First-principles data

* SrCu₄Ag (F-43m): DFT (r2SCAN) imaginary dielectric function ε_2 (interband only) at 0.5 eV 57, imaginary dielectric function ε_2 (interband only) at 0.75 eV 42, imaginary dielectric function ε_2 (interband only) at 1 eV 35, imaginary dielectric function ε_2 (interband only) at 1.25 eV 35, imaginary dielectric function ε_2 (interband only) at 1.5 eV 18, imaginary dielectric function ε_2 (interband only) at 2 eV 11
* CsScTe₂ (R-3m): hybrid DFT (HSE06) calculated energy band gap 1.53 eV
* sulvanite-type Cu3VTe4 (P-43m), Mg on Cu's site: r²SCAN+rVV10 with HSE06 band edges (remark: further charges may be stable) donor level (0/+) above E_v 0.42 eV, donor ionization energy (0/+) 0.67 eV
* Bi3Mn2SbSeS7 (Cm), (010) surface: r²SCAN+rVV10 specific surface energy 0.63 J m⁻²
* BaFe₂P₂ (I4/mmm): DFT (PBEsol) a-axis lattice constant 3.774 Å, c lattice constant 12.07 Å, density 6.006 g/cm3, average distance from each atom to its closest neighbor 2.402 Å, Ba–neighbour distance averaged over the 22 closest atoms 3.551 Å [experiment: a = 3.84, c = 12.442 Å]
* Sr₂CaAl (P4/mmm): DFT (r2SCAN) color coordinate L* 82, a* (CIELAB colour) 0.00, CIELAB b* (+ yellow, − blue) 19, colour coordinate C* (CIELAB) 19
* La2Rh6GeB (Pmmn): DFT (r2SCAN) plasma frequency 2.34 eV, root mean square (RMS) electron velocity on the Fermi surface 2.51 ×10⁵ m/s, figure of merit ρ_0λ 26.2 ×10⁻¹⁶ Ω m², minimum unscreened plasma frequency 2.25 eV, ω_p,max 2.41 eV, ρ_0λ along the best axis 23.0 ×10⁻¹⁶ Ω m²
* Ca2GaTaO6 (C2/m): DFT (r2SCAN) electron effective mass m* 0.89 m₀